When holes in wurtzite CdO (space group P63mc) is calculated with r2SCAN + spin-orbit coupling (remark: The undoped crystal's own electrons and holes change the coefficient by 10 μV/K or more up to 10¹⁹ per cm³ at 300 K, up to 10²⁰ at 600 K and up to 10²⁰ at 900 K, and the second set's often at heavier doping and lower temperature too. Those values, of which some even have their sign reversed, hang on the gap, and on giving electrons and holes the same relaxation time. r2SCAN usually makes a gap too narrow. HSE06 gives these bands a gap of 1.10 eV), the highest power factor over relaxation time (300 K) is 11 ×10¹⁰ W/(m K² s), the highest power factor over relaxation time (600 K) is 30 ×10¹⁰ W/(m K² s) and the highest power factor over relaxation time (900 K) is 51 ×10¹⁰ W/(m K² s).
We ran HSE06 on Taᵢ diffusion in gallium(III) phosphide (space group F4̄3m, no. 216) (zinc-blende, charge state 0, unpaired electrons: 1) (remark: The search reached its limit of time before it had tried every likely hop, so a lower path is likelier than usual; If the spin changes on the way, to 3 unpaired electrons, the barrier in r2SCAN could be as low as 1.66 eV; If the spin changes on the way, to 3 unpaired electrons, the barrier in HSE06 could be as low as 1.70 eV) and found that its migration barrier (in all three dimensions) is 1.95 eV.
When Zr₂Co (space group I4/mmm, no. 139) is calculated with LDA (remark: doubtful: it includes the strain energy of another functional's geometry), the formation energy is -0.2 eV/atom. In experiments on Zr2Co (I4/mcm), the formation enthalpy is -79.3 kJ/mol (by direct synthesis calorimetry).
We ran r²SCAN on Cu₇Zn (space group Fm3̄m, no. 225) and found that its elastic constant (C11) is 187 GPa, its elastic constant (C12) is 140 GPa and its elastic constant (C44) is 86.4 GPa.